First-principles data

Within DFT (PBE), W$_{2}$MoO$_{9}$ [No. 65] is found to have a calculated direct band gap of 0.959 eV.

As measured, InBr (Cmcm) has a formation enthalpy of -175.3 kJ/mol (298 K). Within vdW-DF-cx, InBr (indium(I) bromide) [No. 63] is found to have a heat of formation of -0.66 eV per atom.

In experiments on TaC (B1, Fm-3m) at ambient pressure, the C44 is 153 GPa (single crystal, ultrasonics). In experiments on TaC (Fm-3m) at ambient pressure, the Poisson's ratio is 0.24 (experiment of Brown et al. 1966). In experiments on TaC (rock salt, Fm-3m) at ambient pressure, the Debye temperature is 590 K (powder, calorimetric, specific heat). Within DFT-LDA, B1 tantalum carbide (at 2.5 GPa) is found to have an elastic stiffness coefficient c$_{44}$ of 187.7 GPa, a VRH Poisson's ratio of 0.233, a longitudinal sound speed in the polycrystalline material of 6.805 km s⁻¹, a shear sound speed (polycrystalline) of 4.013 km s⁻¹ and a Debye characteristic temperature from elastic data of 599.8 K.

NaGaSi$_{2}$N$_{4}$ [No. 7] was studied in r2SCAN+rVV10, where its calculated min. direct gap equals 3.31 eV.